Task: estimate the PBEsol result for hexagonal Ti2InB [P63/mmc] (constrained to the Ti2InC lattice).
Answer: DOS within ~0.2 eV of EF 0.588 states/eV per atom

Q: What does PBEsol+SOC give for fcc Rh?
A: The DOS within ~0.2 eV of EF is 1.272 states/eV per atom and the Fermi-surface average of vF is 6.081 10⁵ m/s.

Task: estimate the r2SCAN result for rock-salt InP [Fm-3m].
Answer: DOS within ~0.2 eV of EF 0.495 states/eV per atom, Fermi-surface average of vF 7.052 10⁵ m/s, Drude ħω_p (rms average over x, y and z) 6.217 eV and orientationally averaged ρλ figure of merit 10.56 10⁻¹⁶ Ω m²

Q: What does PBEsol give for alpha-Pt2Si?
A: The DOS within ~0.2 eV of EF is 0.248 states/eV per atom, the Fermi-surface average of vF is 10.52 10⁵ m/s, the Drude ħω_p (rms average over x, y and z) is 7.263 eV, the in-plane Drude plasma frequency is 6.079 eV, the Drude plasma energy ħω_p along the c axis is 9.185 eV and the orientationally averaged ρλ figure of merit is 10.75 10⁻¹⁶ Ω m².

Task: estimate the PBE result for V [Im-3m].
Answer: DOS within ~0.2 eV of EF 1.707 states/eV per atom, Fermi-surface average of vF 4.086 10⁵ m/s, Drude ħω_p (rms average over x, y and z) 8.425 eV, orientationally averaged ρλ figure of merit 3.365 10⁻¹⁶ Ω m², Voigt–Reuss–Hill shear modulus 41.47 GPa and Young's modulus (Voigt–Reuss–Hill average) 115.8 GPa
When it is measured, the plasma energy is 4.9 eV (295 K, Drude fit), the shear modulus is 46.7 GPa (A2) and the Young's modulus is 127 GPa.

Task: estimate the PBE+D3(BJ) result for fcc Al ((110)-plane biaxial strain: +0.5%).
Answer: DOS within ~0.2 eV of EF 0.397 states/eV per atom, Fermi-surface average of vF 14.32 10⁵ m/s, Drude ħω_p (rms average over x, y and z) 12.39 eV and orientationally averaged ρλ figure of merit 5.053 10⁻¹⁶ Ω m²
When unstrained Al (Fm-3m) is measured, the plasma energy is 12.5 eV (Drude fit to optical data) and the product of resistivity and mean free path is 7.6 10⁻¹⁶ Ω m² (single crystal, by Fuchs' model, residual resistivity against thickness).

Q: What does PBE give for zinc-blende TaN [F-43m]?
A: The DOS within ~0.2 eV of EF is 0.666 states/eV per atom, the Fermi-surface average of vF is 3.968 10⁵ m/s and the total energy with respect to the WC structure type is 480.2 meV atom⁻¹.

Q: What does PBE give for the (101) facet of tetragonal Na2Zn [I4/mcm] (4.5 Å slab)?
A: The DOS within ~0.2 eV of EF is 0.454 states/eV per atom.

Task: estimate the LDA result for D022 VAl3 ([110] axis strained uniaxially by +1.5%) (remark: doubtful).
Answer: DOS within ~0.2 eV of EF 0.200 states/eV per atom

Q: What does PBEsol give for cubic PdAl [P213]?
A: The DOS within ~0.2 eV of EF is 0.252 states/eV per atom.

Q: What does r2SCAN give for Hf2Ni [I4/mcm]?
A: The DOS within ~0.2 eV of EF is 0.800 states/eV per atom, the Drude ħω_p (rms average over x, y and z) is 1.990 eV, the in-plane Drude plasma frequency is 1.875 eV, the Drude plasma energy ħω_p along the c axis is 2.203 eV, the orientationally averaged ρλ figure of merit is 31.25 10⁻¹⁶ Ω m² and the (ρλ)_ab is 34.79 10⁻¹⁶ Ω m².

Q: What does r2SCAN give for cubic HfRh3 [Pm-3m] ((001) plane strained biaxially by -3.6%, remaining dimensions unchanged)?
A: The DOS within ~0.2 eV of EF is 0.735 states/eV per atom, the Fermi-surface average of vF is 5.008 10⁵ m/s, the Drude ħω_p (rms average over x, y and z) is 6.546 eV, the in-plane Drude plasma frequency is 6.620 eV, the Drude plasma energy ħω_p along the c axis is 6.395 eV and the orientationally averaged ρλ figure of merit is 7.023 10⁻¹⁶ Ω m².